| composition | conventional cell volume, experimental |
|---|---|
| Ba3SmRu2O9 (6H perovskite, P63/mmc, Z = 2) | 445.4 Å³, or 14.85 Å³ per atom |
| Ni (fcc, Fm-3m, 4 atoms per cell) | 43.24 Å³, or 10.81 Å³ per atom |
| MgPtF6 (LiSbF6 type, R-3, hexagonal axes, 24 atoms per cell) | 294.2 Å³, or 12.26 Å³ per atom |
| AuAl2 (cF12, Fm-3m, 12 atoms per cell) | 215.7 Å³, or 17.98 Å³ per atom |
| Pr2Fe14B (P42/mnm, Z = 4, diffraction) | 946.1 Å³, or 13.91 Å³ per atom |
| Cu (Fm-3m, 4 atoms per cell, powder XRD) | 47.18 Å³, or 11.79 Å³ per atom |
| YZn5 (P6/mmm, Z = 1, diffraction) | 102 Å³, or 17.00 Å³ per atom |
| Rb6AlSb3 (P21/m, Z = 2, diffraction) | 808.8 Å³, or 40.44 Å³ per atom |